DFT results

crystal	symmetry	system	method	result	expt.
P4/mmm MnPt(110) on Pm-3m HoRh(111)	-	-	r2SCAN+rVV10	work of separation (WoS) 3.36 J/m^2; d_min (film–substrate) 2.45 Å; interfacial contact potential 0.73 eV	-
tetragonal CoPdZn2N	P4/mmm, #123	-	r²SCAN	calculated electronic band gap 0.0 eV	-
A15 Nb3Te	-	-	r²SCAN	enthalpy of formation -0.2 eV per atom	-
monoclinic LaYFe2Si4	Pm, #6	-	r²SCAN	shear modulus μ 65.2 GPa; E-modulus 160 GPa; negative ratio of transverse to axial strain 0.23; density 5.39 g/cc; bulk modulus 96.6 GPa; elastic anisotropy (universal index) 0.36	-
monoclinic Ba2SiO2S2	P21/m, #11	(010) surface plane, thickness t = 9.1 Å	MS-PBEl	surface IP 5.5 eV	-
zinc blende Ge0.5Si0.5	-	La(Ge) defect	r2SCAN with HSE06 band edges	acceptor ionization energy (0/-) 0.58 eV; (0/-) charge transition level below the CBM 0.51 eV	-
CuP2O6	C2/c	at 300 K	r²SCAN	frequency at 50% cumulative lattice thermal conductivity 83 cm^-1	-
rhombohedral Cu2SnCl6	R3, #146	-	SevenNet-l3i5+D3(BJ) (machine-learned potential)	enthalpy of formation -0.8 eV per atom	-
orthorhombic TmZn2	Imma, #74	-	r²SCAN	cell volume per atom 19 A^3/atom	volume = 19.50 Å³/atom (diffraction)
triclinic C19H31ClN2O	P1, #1	-	r2SCAN+rVV10	cell volume per atom 8 A^3/atom	-
Ir2AgAuSn8	I4/mmm	-	PBEsol	average DOS within approximately ±0.4 eV of the Fermi level 0.431 states/eV per atom	-
tetragonal MgRh4Ge6	I-42m, #121	-	r²SCAN	absorptive part of the interband relative permittivity at 3 eV 16; absorptive part of the interband relative permittivity at 5 eV 11	-